{"compound": "Gd3NbO7", "space_group": "C2221", "method": "r²SCAN", "maximum spin magnetic moment on a single atom [μB]": 6.750}
{"compound": "CuNiO2", "space_group": "C2/m", "system": "+1% biaxial strain in the (001) plane", "method": "r2SCAN+rVV10", "remark": "doubtful", "maximum spin magnetic moment on a single atom [μB]": 1.556, "strain energy [meV/atom]": 1.729, "mean in-plane normal stress in the tension-positive convention [GPa]": 2.934}
{"compound": "Gd2CrO6", "space_group": "I-42m", "method": "PBEsol+SOC", "maximum spin magnetic moment on a single atom [μB]": 6.739, "magnitude of the largest atomic orbital magnetic moment [μB]": 0.017}
{"compound": "Ti2ZrMoSe8", "space_group": "C2/m", "system": "+1.5% biaxial strain in the (100) plane", "method": "HISS", "maximum spin magnetic moment on a single atom [μB]": 1.958}
{"compound": "Sr2La2CoW2O12", "space_group": "R-3m", "method": "HSE", "maximum spin magnetic moment on a single atom [μB]": 0.967}
{"compound": "CaFeSb2O6", "space_group": "R3", "system": "on the lattice of CaFeBi2O6", "method": "DFT-LDA", "maximum spin magnetic moment on a single atom [μB]": 3.552}
{"compound": "WV2SnS8", "space_group": "P2/m", "method": "HISS", "maximum spin magnetic moment on a single atom [μB]": 1.888}
{"compound": "Sr2FeO3", "space_group": "Immm", "system": "neutral Kr_i defect, 30-atom cell", "method": "HSE", "maximum spin magnetic moment on a single atom [μB]": 3.519}
{"compound": "Pb2TaRuO6", "space_group": "R-3", "system": "(11-20) face, 11.3 Å film", "method": "r2SCAN+rVV10", "maximum spin magnetic moment on a single atom [μB]": 0.675}
{"compound": "ordered EuSe0.25Te0.75", "space_group": "R-3m", "method": "r2SCAN+SOC", "maximum spin magnetic moment on a single atom [μB]": 6.525, "magnitude of the largest atomic orbital magnetic moment [μB]": 0.202}
{"compound": "CoFCl", "space_group": "P21/m", "system": "spins up-up-down-down", "method": "DFT-LDA", "maximum spin magnetic moment on a single atom [μB]": 2.385, "ΔE with respect to the parallel-spin start [meV per Co atom]": 125.9}
{"compound": "Cr2O3", "space_group": "Immm", "system": "(010) face, 5.8 Å film", "method": "SOGGA", "remark": "not the ground state", "maximum spin magnetic moment on a single atom [μB]": 2.886}
{"compound": "cubic perovskite LaFeO3", "observed": "LaFeO3 (Pnma): ordered moment = 4.4 μB (for Fe, 110 K, neutron powder diffraction)", "method": "HSEsol", "maximum spin magnetic moment on a single atom [μB]": 4.143}
{"compound": "Ir2NiO6", "space_group": "P42/mnm", "system": "(001) face, 18.5 Å film", "method": "HSE12s", "maximum spin magnetic moment on a single atom [μB]": 1.755}
{"compound": "La2Fe2O3S2", "space_group": "I4/mmm", "observed": "ordered moment = 3.3 μB (anti-Sr2MnO2Mn2Sb2 type, tetragonal, for Fe, 1.8 K, neutron powder diffraction)", "method": "r²SCAN", "maximum spin magnetic moment on a single atom [μB]": 3.545}
{"compound": "NiSeO3", "space_group": "Pnma", "system": "(100) face, 11.7 Å film", "method": "BEEF-vdW", "remark": "not the ground state", "maximum spin magnetic moment on a single atom [μB]": 1.603}
{"compound": "BaLaNiSbO6", "space_group": "Cm", "method": "M08-SO", "maximum spin magnetic moment on a single atom [μB]": 1.757}
{"compound": "Mn2Ge2STe3", "space_group": "R3m", "method": "PBEsol+SOC", "remark": "not the ground state", "maximum spin magnetic moment on a single atom [μB]": 4.316, "magnitude of the largest atomic orbital magnetic moment [μB]": 0.036}
{"compound": "Ta2SnO6", "space_group": "C2/c", "system": "Fe_Ta defect, 1 in 8", "method": "HSE", "remark": "doubtful: differences from other cells or methods may come from unequal k-meshes, smearings or other settings", "maximum spin magnetic moment on a single atom [μB]": 1.791}
{"compound": "MnAuCoGe", "space_group": "F-43m", "system": "on the lattice of MnRhCoGe", "method": "r²SCAN", "maximum spin magnetic moment on a single atom [μB]": 3.791}
{"compound": "MnSnCl6", "space_group": "P312", "method": "PBEsol+U+SOC", "remark": "not the ground state", "maximum spin magnetic moment on a single atom [μB]": 4.580, "magnitude of the largest atomic orbital magnetic moment [μB]": 0.001}
{"compound": "EuIr2SiGe", "space_group": "P4/nmm", "method": "PBE+U", "maximum spin magnetic moment on a single atom [μB]": 6.670}
{"compound": "BaPbUCoO6", "space_group": "I-4m2", "method": "PBEsol+SOC", "maximum spin magnetic moment on a single atom [μB]": 0.801, "magnitude of the largest atomic orbital magnetic moment [μB]": 0.642}
{"compound": "LiCrS2", "space_group": "P-3m1", "system": "on the lattice of LiCrSe2", "observed": "unstrained LiCrS2 (P-3m1): ordered moment = 2.26 μB (for Cr, powder neutron diffraction)", "method": "GGA-PBEsol", "maximum spin magnetic moment on a single atom [μB]": 2.945, "magnetocrystalline anisotropy K per atom (K > 0 for an easy axis) [meV/atom]": 0.012, "magnetocrystalline anisotropy energy density (positive for an easy axis) [MJ/m³]": 0.112, "orbital moment m_orb of the most strongly magnetic element [μB]": -0.024}